Within r2SCAN meta-GGA, IrBaF<sub>6</sub> (space group R-3, #148) is found to have a shear elastic modulus of 25.2 GPa, a Young's modulus E of 63.3 GPa, a Poisson's ratio of 0.26, a crystal density of 6.43 g/cc, a bulk modulus under hydrostatic loading of 42.9 GPa and a universal anisotropic index of 0.41.
MoFe11C4 (space group P1) was studied in r2SCAN meta-GGA, where its shortest Fe–C distance equals 1.98 Å and its shortest Mo–C distance equals 2.10 Å.
a-HfO<sub>2</sub>–Y<sub>2</sub>O<sub>3</sub>–La<sub>2</sub>O<sub>3</sub>–Al<sub>2</sub>O<sub>3</sub> (64.9 mol% HfO<sub>2</sub>, 16.9 mol% Y<sub>2</sub>O<sub>3</sub>, 12.2 mol% La<sub>2</sub>O<sub>3</sub>, 6.1 mol% Al<sub>2</sub>O<sub>3</sub>) was studied in r2SCAN meta-GGA (remark: a learned potential made the glass), where its static dielectric constant equals 20.122.
PtRh<sub>2</sub>Ta (space group P4/mmm, #123) was studied in r2SCAN meta-GGA, where its elastic tensor component C<sub>11</sub> equals 444 GPa, its elastic tensor component C<sub>12</sub> equals 211 GPa, its elastic tensor component C<sub>13</sub> equals 215 GPa, its elastic tensor component C<sub>33</sub> equals 437 GPa, its elastic tensor component C<sub>44</sub> equals 183 GPa and its elastic tensor component C<sub>66</sub> equals 177 GPa.
Within PBEsol+DMFT, GaFeMnTi (space group P-43m, #215) is found to have a largest lasting magnetic moment of any d shell in the paramagnetic regime of 2.374 μB and a highest instantaneous on-site magnetic moment of the d electrons of 2.921 μB.
Conduction-band electrons in PtZrSi (space group Pnma, #62) was studied in HSE06 with spin–orbit coupling, where its Seebeck coefficient (1e+18 cm⁻³ doping, 300 K) equals -20 uV/K, its Seebeck coefficient (1e+19 cm⁻³ doping, 300 K) equals -22 uV/K, its Seebeck coefficient (1e+20 cm⁻³ doping, 300 K) equals -32 uV/K and its Seebeck coefficient (1e+21 cm⁻³ doping, 300 K) equals -21 uV/K.
Conduction-band electrons in AsSeI (space group P2<sub>1</sub>/c, #14) was studied in HSE06 with spin–orbit coupling, where its Seebeck coefficient (1e+18 cm⁻³ doping, 300 K) equals -499 uV/K, its Seebeck coefficient (1e+19 cm⁻³ doping, 300 K) equals -304 uV/K, its Seebeck coefficient (1e+20 cm⁻³ doping, 300 K) equals -134 uV/K and its Seebeck coefficient (1e+21 cm⁻³ doping, 300 K) equals -44 uV/K.
C4H14CdCl4N2 (space group P21/c) was studied in r2SCAN+rVV10, where its average electron effective mass equals 0.82 m_e.
When BP (F-43m) is measured, the density is 2.97 g/cm³ (sphalerite, theoretical (X-ray) density). When BP (F-43m) is measured, the smallest direct gap is 4.25 eV (film, photo- and electroreflectance). zinc-blende BP (space group F-43m) was studied in HSE06+D3, where its theoretical E<sub>g</sub> (direct) equals 4.40 eV, its crystal density equals 3.08 g/cc and its formation energy with respect to competing phases equals -342 meV/atom.
Within HSE06 hybrid DFT, HgPb<sub>3</sub>S<sub>2</sub>Se<sub>2</sub> (space group R3m, #160) is found to have a theoretical minimum direct energy gap of 1.624 eV.
Au4GaSnSb2 (space group I4/mmm) was studied in r2SCAN meta-GGA, where its Im ε<sub>inter</sub> at ħω = 3 eV equals 6.8 and its Im ε<sub>inter</sub> at ħω = 5 eV equals 3.2.
the ScLaF<sub>6</sub>(110) surface (space group Fm-3m, #225) (top layer 2 F, then LaScF<sub>2</sub>) was studied in r2SCAN meta-GGA, where its energy of occupied surface states above the valence band maximum equals 2.35 eV, its surface LUMO depth below the bulk conduction band minimum equals 1.09 eV and its mean in-plane tensile surface stress equals 0.0 N/m.
Within r2SCAN+rVV10, PaBiS<sub>4</sub> (space group C2/m, #12) is found to have a theoretical monolayer band gap of 1.83 eV, a theoretical minimum direct band gap of the monolayer of 1.95 eV and a theoretical monolayer bandgap with SOC of 1.64 eV.
Within r2SCAN meta-GGA, AuAg<sub>3</sub>Ba<sub>2</sub> (space group Fmmm, #69) is found to have an elastic tensor component C<sub>11</sub> of 43.3 GPa, an elastic tensor component C<sub>12</sub> of 26.3 GPa, an elastic tensor component C<sub>13</sub> of 26.3 GPa, an elastic tensor component C<sub>22</sub> of 75.4 GPa, an elastic tensor component C<sub>23</sub> of 45.1 GPa and an elastic tensor component C<sub>33</sub> of 75.8 GPa.
Within r2SCAN meta-GGA, AlCo<sub>4</sub>S<sub>8</sub> (space group F-43m, #216) is found to have a net spin moment of 0.08 μB per atom.
Within r2SCAN+rVV10, USe2Cl2 (space group C2/m, monoclinic) is found to have an electron mass 11° off the [101] direction of 6.5 m_e and an effective mass of electrons along the crystallographic b axis of 18 m_e.
AuAgMgGeS<sub>4</sub> (space group I-4, #82) was studied in PBEsol+D3(BJ), where its theoretical electronic band gap equals 0.74 eV.
HfZrBiAs (space group P-3m1) was studied in r2SCAN meta-GGA, where its real part ε<sub>1</sub> of the complex permittivity for 633 nm light equals 6.1 and its ε″(633 nm) equals 16.
BaNpP<sub>2</sub>O<sub>8</sub> (space group C2/c, #15) was studied in r2SCAN meta-GGA, where its root-mean-square displacement of barium atoms along a at 298 K equals 0.086 Å, its root mean square displacement (RMSD) of Ba along the crystallographic b axis at 298 K equals 0.121 Å, its r.m.s. amplitude of thermal vibration of Ba along the c-axis at T = 298 K equals 0.123 Å, its root-mean-square displacement of neptunium atoms along a at 298 K equals 0.076 Å, its root mean square displacement (RMSD) of Np along the crystallographic b axis at 298 K equals 0.070 Å and its r.m.s. amplitude of thermal vibration of Np along the c-axis at T = 298 K equals 0.077 Å.
orthorhombic CaSnO<sub>3</sub>(010) on top of tetragonal BaTiO<sub>3</sub>(100) was studied in r2SCAN+rVV10, where its work per unit area to separate the interface into two free surfaces equals 2.84 J m⁻², its shortest film–substrate distance equals 1.92 Å and its interface dipole (ID) equals -1.91 eV.
Within r2SCAN meta-GGA, SnNi<sub>5</sub>Nd (space group P6<sub>3</sub>/mmc, #194) is found to have a V/N of 14.5 Å^3/atom.
Within DFT (PBEsol), CoMn<sub>3</sub> (space group Pmmm, #47) (remark: doubtful) is found to have an electronic density of states near the Fermi level (within about 0.2 eV) of 1.235 states/eV per atom, an average electron speed at the Fermi level of 2.740 10⁵ m/s, a spin polarization near the Fermi level of 23.88 % and a maximum site-projected spin moment of 1.406 μB.
A sheet of BiSF (space group P3m1) (3 layers) was studied in HSE06+D3, where its cleaving energy equals 0.33 J m⁻².
Within r2SCAN meta-GGA, Zr<sub>3</sub>PdS<sub>6</sub> (space group R-3, #148) is found to have a 4d orbital population per Pd atom (occupied states) of 9.1, a DOS-weighted average of E − E<sub>F</sub> over occupied Pd 4d states of -2.41 eV, a 4d orbital population per Zr atom (occupied states) of 2.7, a 3p orbital population per S atom (occupied states) of 4.6 and a DOS-weighted average of E − E<sub>F</sub> over occupied S 3p states of -3.88 eV.
Within r2SCAN+rVV10, C8H10Cu2I3NO2 (space group P-1) is found to have a 2p orbital population per N atom (occupied states) of 2.4, a N 2p-band center vs. VBM (occupied states) of -7.85 eV, a 1s orbital population per H atom (occupied states) of 0.6, a H 1s-band center vs. VBM (occupied states) of -7.35 eV, a 3d orbital population per Cu atom (occupied states) of 9.8 and a Cu 3d-band center vs. VBM (occupied states) of -1.66 eV.
RuY<sub>3</sub>Si<sub>3</sub> (space group C2/m, #12) was studied in r2SCAN meta-GGA, where its shortest Ru–Si distance equals 2.39 Å, its first-neighbor distance r(Si–Si) equals 2.49 Å and its shortest Y–Si distance equals 2.91 Å.
Within DFT (PBEsol), Ga<sub>5</sub>NP<sub>4</sub> (space group Imm2, #44) is found to have a transverse acoustic velocity v<sub>T</sub> in polycrystalline form of 3.582 km s⁻¹ and a Debye temperature from elastic wave velocities of 451.0 K.
Within r2SCAN with HSE06 band edges, a substitutional carbon impurity at the nitrogen site in Al<sub>2</sub>ZnGeN<sub>4</sub> (space group I-42m, #121) (in equilibrium with the phases into which the crystal would decompose) is found to have a defect formation enthalpy with the Fermi energy at midgap of 3.12 eV.
Within r2SCAN+rVV10 with HSE06 band edges, zircon GdVO<sub>4</sub>(110) covered by cubic MgRh<sub>2</sub>O<sub>4</sub>(111) (remark: 4f levels left out) is found to have a VBO (MgRh<sub>2</sub>O<sub>4</sub> − GdVO<sub>4</sub>) of 2.19 eV and a CBO (MgRh<sub>2</sub>O<sub>4</sub> − GdVO<sub>4</sub>) of 0.85 eV.
NbFeNiAl (space group F-43m) was studied in r2SCAN meta-GGA, where its plasma frequency equals 1.73 eV, its Fermi-surface rms average of v<sub>F</sub> equals 2.87 ×10⁵ m/s, its ρ·λ equals 49.0 ×10⁻¹⁶ Ω m² and its spin polarization of the current equals 100 %.
Within HSE06 with spin–orbit coupling, GaAs0.6875P0.3125/Al0.5625Ga0.4375P on GaP(110) is found to have a CBO (Al<sub>0.5625</sub>Ga<sub>0.4375</sub>P − GaAs<sub>0.6875</sub>P<sub>0.3125</sub>) of -0.143 eV, a VBO (GaAs<sub>0.6875</sub>P<sub>0.3125</sub> − Al<sub>0.5625</sub>Ga<sub>0.4375</sub>P) of 0.900 eV, a theoretical energy gap of GaAs<sub>0.6875</sub>P<sub>0.3125</sub> of 1.44 eV and a theoretical energy gap of Al<sub>0.5625</sub>Ga<sub>0.4375</sub>P of 2.20 eV.
AlCsF<sub>4</sub> (space group P-62m, #189) was studied in r2SCAN meta-GGA, where its Fröhlich coupling constant α for electrons equals 4.87, its polaronic binding energy of a conduction electron equals 198 meV, its electron polaron effective mass equals 2.1 m_e and its ⟨ħω_LO⟩ equals 38 meV.